Computed values

PBE predicts that C15 LaRh₂ [Fd3̄m] has a net moment of 0.0 μB/atom.

r2SCAN gives Na₃Sm₂(BO₃)₃ [Cm] a volume of 12 Å³/atom.

PET-OMat-S (machine-learned potential) predicts that CuBiS₂ [Pnma] (+2.4% (001) biaxial strain) has a volume of 23 Å³/atom. Experimentally, unstrained CuBiS2 (Pnma) has a volume of 21.81 Å³/atom (diffraction).

PBE+rVV10L predicts that Ni₃ZnN [Pm3̄m] has a density of states within about 0.2 eV of the Fermi level of 0.667 states/eV per atom.

HSE06 gives CuBS₂ [Pmc2₁] a calculated band gap of 2.3 eV. In the lab, CuBS2 (I-42d) shows an optical gap of 3.61 eV (at an unstated temperature, by diffuse reflectance, on a powder).

PBE0 predicts that zincblende cadmium telluride [F4̄3m] (under 1 GPa pressure) has a calculated band gap of 2.2 eV. Measurements on CdTe (F-43m) at ambient pressure find a band gap of 1.44 eV (298 K).

a calculation of effective masses (r2SCAN on HSE06's structure, without spin-orbit coupling) predicts that Ca₂ScAsS₂ [I4/mmm] has a hole mass in the lightest direction of 0.11 mₑ, a hole mass in the heaviest direction of 1.96 mₑ, a holes' distance to the next band at their edge of 0.00 eV, an electrons' least distance to the next band, among the states near their edge of 1.07 eV, a holes' least distance to the next band, among the states near their edge of 0.00 eV and a distance from the electrons' edge to the other spin's of 0.00 eV.

PET-OMat-S (machine-learned potential) gives GaBAs₂ [R3m] (+0.8% (0001) biaxial strain) a volume of 19 Å³/atom.

r2SCAN gives FeTe₂ (iron ditelluride) [Pa3̄] (remark: the magnetic order is undecided) a largest atomic moment of 3.18 μB, a magnetisation of 0.00 T and a size of the spin polarisation at Fermi level of 0.0 %.

r2SCAN predicts that Rb₂BaHfSi₂O₈ [P3̄m1] has a volume of 15 Å³/atom.

HSE06 predicts that Rh₃TeBr₇ [P3m1] has a calculated least direct gap of 2.20 eV.

PBE predicts that Ag₂MgHfO₄ [C2/m] has a volume of 14 Å³/atom.

PBEsol predicts that hexagonal-diamond germanium [P6₃/mmc] has a bulk modulus of 66 GPa. In the lab, Ge (diamond, Fd-3m) shows a bulk modulus of 75 GPa (single crystal, adiabatic).

r2SCAN with the coupling to phonons predicts that RhBe6 [P-6m2] has a Sommerfeld coefficient γ in r2SCAN of 4.13 mJ/(mol K²).

PET-MAD, anharmonic (SCPH), static frequency at 300 K (on a structure that the potential relaxed and DFT didn't) predicts that rocksalt silver iodide (temperature: 300) has a static frequency of the lowest optical mode at Γ at 300 K by SCPH in a learned potential of 42 cm⁻¹.

HSE06+D3 predicts that chalcopyrite copper gallium sulfide [I4̄2d] has an energy of formation of -0.7 eV/atom.